Simulation summary

Hf-Ti-Al compound Hf2Ti5Al13 (space group Pmmm), compare: mixture; LDA; V0 (LDA): 15.66 Å³/atom; E_f (LDA): -0.434 eV/atom
strontium silver phosphide (SrAgP) (space group P6_3/mmc); DD-RSH-CAM with spin-orbit coupling; calculated E_gap: 0.8 eV
SnSi2CGe2 (space group P3m1), C-site N, 1 in every 4 substituted; PBEsol; energy of substitution: -1.0 eV
yttrium carbide (YC2) (space group P6/mmm), same cell size and shape as YB2; LDA (remark: doubtful); average Fermi velocity: 6.416 10⁵ m/s
Na2KBN2 (space group I4/mmm); PBE; D_calc: 2.19 g/cc; ΔE vs. competing phases: -19 meV atom⁻¹; crystal binding energy relative to isolated atoms: 3.81 eV/atom
Bi2BrF7 (space group Cm); r2SCAN+rVV10; ΔEf: -2.2 eV/atom
ordered Na0.2Li0.8 (space group R-3m); PBEsol; ωln: 18.8 meV; λ⟨ω²⟩: 168 meV²
lutetium platinum silicide (LuPt2Si2) (space group C2/m); r2SCAN; cell volume per atom: 17 Å³/atom [experiment: LuPt2Si2 (I4/mmm): volume = 16.67 Å³/atom (diffraction)]
NH3OF4 (space group P1); r2SCAN+rVV10; ΔEf: -1.3 eV/atom
zinc-blende GaP (space group F-43m), at 0.5 GPa; GW (G₀W₀@PBEsol); calculated Eg (direct): 2.787 eV [experiment: GaP (F-43m) at ambient pressure: smallest direct gap = 2.78 eV (298 K, at zone centre)]
K4Li3Be3(BF4)F12 (space group P3); r2SCAN, of the electrons alone, at long wavelengths; birefringence Δn: 0.004; real part of the refractive index: 1.335
neptunium nickel germanide (NpNi2Ge2) (space group I4/mmm); r2SCAN; magnetic moment per atom: 0.0 μ_B/atom
cadmium aluminum tin antimonide (CdAl2SnSb4) (space group Cm), (010) surface, slab thickness = 4.5 Å; vdW-DF; calculated Eg (direct): 1.213 eV
MgSeO3 (space group Pnma); r2SCAN+rVV10; D_calc: 4.48 g/cc; ΔE vs. competing phases: 17 meV atom⁻¹; crystal binding energy relative to isolated atoms: 4.43 eV/atom
fcc Rh; PBE; cell volume per atom: 14 Å³/atom [experiment: volume = 13.75 Å³/atom (diffraction)]
Fe-Pt compound Fe7Pt (space group Im-3m), transition: Curie; PBE linear response, Monte Carlo; TC from linear-response Jij: 1172 K
In2SbAs (space group P-4m2); LDA; ΔH_mix relative to InAs (F-43m) and InSb (F-43m): 21.12 meV atom⁻¹
W-Re compound WRe (space group Pm-3m); LDA (remark: without LO-TO splitting); ω_max(Γ): 82 cm-1
titanium chromium silicide (TiCr2Si6) (space group C222); PBE; bulk modulus K: 173 GPa
strontium magnesium silicide (SrMgSi) (space group P-62m); LAK; magnetic moment per atom: 0.0 μ_B/atom
NaCuS (space group Pnma); r2SCAN+rVV10; D_calc: 3.03 g/cc; ΔE vs. competing phases: 39 meV atom⁻¹; crystal binding energy relative to isolated atoms: 3.55 eV/atom
indium gallium aluminum nitride (In2Ga3Al3N8) (space group Pm), ordered Pm structure with 67% unlike-atom pairs; LDA (remark: doubtful: it includes the strain energy of another functional's geometry); ΔEf: -0.9 eV/atom
lithium zinc germanide (LiZnGe) (space group P6_3mc); r2SCAN; ρ0λ along c: 6.308 10⁻¹⁶ Ω m²
hafnium tantalum oxide (HfTa10O25) (space group P-4m2); r2SCAN (remark: the magnetic order is undecided); magnetic moment per atom: 0.0 μ_B/atom